Formation energy, by material and method

YAlO3 (Pnma)
- calculated, a learned potential, on a structure that the potential relaxed and DFT didn't, by a learned potential, on a structure that it relaxed and DFT didn't: -3.663 eV/atom
- experiment: -1813.4 kJ/mol, or -3.7589 eV/atom (formation enthalpy, perovskite, 298 K)

orthorhombic Ni3Sb
- calculated, PBEsol: -0.197 eV/atom
- calculated, r2SCAN: -0.1 eV/atom
- calculated, PBE: -0.152 eV/atom
- experiment: -75.3 kJ/mol, or -0.195 eV/atom (formation enthalpy, δ)

CaSi2O5 (P-1)
- calculated, r2SCAN: -3.119 eV/atom
- calculated, HSE06: -2.974 eV/atom
- calculated, PBEsol: -2.97 eV/atom
- experiment: -2483 kJ/mol, or -3.217 eV per atom (formation enthalpy, by high-temperature oxide melt calorimetry)

MnP-type NiSi (Pnma)
- calculated, PBE: -0.503 eV/atom
- calculated, PBE0: -0.524 eV/atom
- calculated, r2SCAN: -0.475 eV/atom
- experiment: -89.6 kJ/mol, or -0.464 eV/atom (formation enthalpy, 298 K)
- experiment: -83.9 kJ/mol, or -0.435 eV/atom (formation enthalpy, 298 K)
- experiment: -20.5 kcal/mol, or -0.444 eV/atom (formation enthalpy, 298 K, listed as formation energy)
- experiment: -21.41 kcal/mol, or -0.4642 eV/atom (formation enthalpy, 298 K)

B1 YbAs
- calculated, LDA: -1.219 eV/atom
- calculated, PBE0: -0.891 eV/atom
- calculated, r2SCAN: -1.404 eV/atom
- experiment: -61.8 kcal/mol, or -1.34 eV/atom (formation enthalpy, NaCl structure)

MgSO4 (Cmcm)
- calculated, LDA: -2.323 eV/atom
- calculated, r2SCAN: -2.123 eV/atom
- calculated, PBEsol: -2.055 eV/atom
- experiment: -1284.9 kJ/mol, or -2.2195 eV/atom (formation enthalpy, 298 K)
- experiment: -1289 kJ/mol, or -2.226 eV/atom (formation enthalpy, powder, 298.15 K, HCl solution calorimetry by Ko and Daut)

CsCl-type CeMg
- calculated, PBE: 0.068 eV/atom
- experiment: -16 kJ/mol, or -0.0829 eV/atom (formation enthalpy, β)

(NH4)2HAsO4 (P21/c)
- calculated, r²SCAN+rVV10: -0.849 eV/atom
- experiment: -1181.6 kJ/mol, or -0.7654 eV/atom (formation enthalpy, single crystal, 298.15 K)
- experiment: -280.24 kcal/mol, or -0.75952 eV/atom (formation enthalpy, 298 K)

γ-CuI
- calculated, PBE: -0.145 eV/atom
- calculated, PBE0: -0.394 eV/atom
- calculated, HSE06: -0.384 eV/atom
- experiment: -67.8 kJ/mol, or -0.351 eV/atom (formation enthalpy, 298.15 K)
- experiment: -68.2 kJ/mol, or -0.353 eV/atom (formation enthalpy, 298 K)
- experiment: -16.4 kcal/mol, or -0.356 eV/atom (formation enthalpy, 298 K)

C15 YbNi2
- calculated, r2SCAN: -0.316 eV/atom
- experiment: -96.01 kJ/mol, or -0.3317 eV/atom (formation enthalpy, Knudsen effusion vapour pressures)

USb (Fm-3m)
- calculated, HSE06: -1.028 eV/atom
- calculated, PBEsol: 0.023 eV/atom
- calculated, r2SCAN: -0.686 eV/atom
- experiment: -138.5 kJ/mol, or -0.7177 eV/atom (formation enthalpy, 298.15 K, direct reaction calorimetry)
- experiment: -139 kJ/mol, or -0.718 eV/atom (formation enthalpy, 298.15 K, direct reaction calorimetry)

BaU2O7 (I41/amd)
- calculated, r2SCAN: -3.376 eV/atom
- calculated, r²SCAN+rVV10: -3.404 eV/atom
- calculated, r²SCAN+U: -3.32 eV/atom
- experiment: -3237.2 kJ/mol, or -3.3551 eV/atom (formation enthalpy, 298.15 K, solution calorimetry)